[vdW-DF3-opt1] AuCuGaAl [Cmme], in the unit cell of IrCuGaAl: density of states within about 0.2 eV of the Fermi level = 0.381 states/eV per atom
[TM] Cs2Ni3S4 [Fmmm]: volume = 23.2 Å³/atom
[DFT (r2SCAN)] Ni12Sn3Te [P4/mmm]: states at Fermi level with spin-orbit coupling = 0.48 per eV per atom
[DFT (r2SCAN)] RhSn [P63/mmc]: plasma frequency = 6.13 eV, rms Fermi velocity = 8.80 ×10⁵ m/s, resistivity times mean free path = 11.9 ×10⁻¹⁶ Ω m², lowest plasma frequency = 4.21 eV, highest plasma frequency = 6.90 eV, resistivity times mean free path along best axis = 9.52 ×10⁻¹⁶ Ω m²
[r²SCAN+SOC] Ag3Au2Sn [C2]: density of states within about 0.4 eV of the Fermi level = 0.258 states/eV per atom, energy of mixing from Au5Sn and Ag5Sn in the R32 structure = -40.03 meV/atom
[r²SCAN+rVV10] melt-quenched amorphous As25Se60Te15 (remark: a learned potential made the glass): density = 4.67 g/cm³
[DFT (r2SCAN)] MgNi3In2 [P6/mmm]: plasma frequency = 4.97 eV, rms Fermi velocity = 5.99 ×10⁵ m/s, resistivity times mean free path = 12.9 ×10⁻¹⁶ Ω m², lowest plasma frequency = 3.38 eV, highest plasma frequency = 7.16 eV, resistivity times mean free path along best axis = 6.84 ×10⁻¹⁶ Ω m²
[DFT (r2SCAN)] NdAu2Ge2 [I4/mmm] (remark: metallic, and in good metals electrons carry most of the heat): bulk over shear modulus = 2.90, longitudinal sound speed = 3.69 km/s, transverse sound speed = 1.79 km/s, mean sound speed = 2.02 km/s, Debye temperature = 220 K, minimum lattice thermal conductivity = 0.54 W/(m K)
[SCAN] L12 Cu3Au [Pm-3m]: bulk modulus = 165 GPa [measured: bulk modulus = 152 GPa]
[DFT (r2SCAN)] Ca2PtAg [P21/m]: width of hyperbolic range = 0.00 eV, mean interband ε2 from 800 to 2500 nm = 19
[DFT (PBEsol)] SrLaPSe [R3m], +1.6% biaxial strain in the (0001) plane, other dimensions held: lowest optical phonon at the zone centre (negative if imaginary) = 91.82 cm⁻¹
[DFT (r2SCAN)] Ba4RuIr2O10 [Cmc21]: calculated least direct gap slope with log volume = 0.45 eV, log moment slope with log volume = 1.30, hydrostatic bulk modulus = 108 GPa
[r²SCAN+U] TlBaSrYCu2O7 [Pm]: field gradient Vzz (Sr) = -4.23 ×10²¹ V/m², field gradient's asymmetry (Sr) = 0.05, quadrupole coupling size (Sr) = 31.2 MHz, highest NQR line (Sr) = 5.20 MHz, field gradient Vzz (Y) = -2.11 ×10²¹ V/m², field gradient's asymmetry (Y) = 0.08
[DFT (r2SCAN)] Sc2TiAuN [P4/mmm]: states at Fermi level with spin-orbit coupling = 0.57 per eV per atom
[DFT (r2SCAN)] titanium aluminide contact on Cd2SeTe(001): interface energy = -0.11 J/m²
[r²SCAN+U+rVV10] K2Mn3Br8 [C2/m]: electrons per atom (filled shells, K 3p) = 6.0, band centre from the valence band top (filled shells, K 3p) = -12.42 eV, electrons per atom (filled shells, Mn 3d) = 5.2, band centre from the valence band top (filled shells, Mn 3d) = -3.18 eV, electrons per atom (filled shells, Br 4p) = 5.6, band centre from the valence band top (filled shells, Br 4p) = -1.91 eV
[r²SCAN+rVV10 with HSE06 band edges] Cd2TeSe [I-42d], Se on Cd's site, in the growth that favours it most (remark: further charges may be stable): formation energy with Fermi level in mid gap = 1.94 eV
[DFT (r2SCAN)] MgZnAl2As2Te2 [P-421m]: formation energy = -0.64 eV/atom
[r²SCAN + spin-orbit coupling] CsLaNb2O7 [P4/mmm], free holes: Seebeck coefficient at 900 K (doping 1e+18 per cm³) = 821 μV/K, Seebeck coefficient at 900 K (doping 1e+19 per cm³) = 623 μV/K, Seebeck coefficient at 900 K (doping 1e+20 per cm³) = 425 μV/K, Seebeck coefficient at 900 K (doping 1e+21 per cm³) = 230 μV/K
[DFT (r2SCAN)] Hf5Sb9 [P4/n] (remark: metallic, and in good metals electrons carry most of the heat): bulk over shear modulus = 1.83, longitudinal sound speed = 4.04 km/s, transverse sound speed = 2.27 km/s, mean sound speed = 2.53 km/s, Debye temperature = 260 K, minimum lattice thermal conductivity = 0.57 W/(m K)
[PET-MAD-S 1.6 (machine-learned potential)] NaN3 [I4/mcm]: bulk modulus = 32 GPa [measured: NaN3 (C2/m): bulk modulus = 17.56 GPa (equation of state)]
[r²SCAN+U] BaCo2(AsO4)2 [R-3], at T = 600 K: lattice thermal conductivity within one 100 nm grain (a) = 1.8 W/(m K), lattice thermal conductivity within one 100 nm grain (b) = 1.8 W/(m K), lattice thermal conductivity within one 100 nm grain (c) = 0.92 W/(m K)
[DFT (PBEsol)] ZrWGe [Pnma], point defect He_i (q = 0), supercell of 24 atoms: density of states within about 0.4 eV of the Fermi level = 0.424 states/eV per atom
[r²SCAN+rVV10] PbCuInCl6 [P-31c]: volume = 25.2 Å³/atom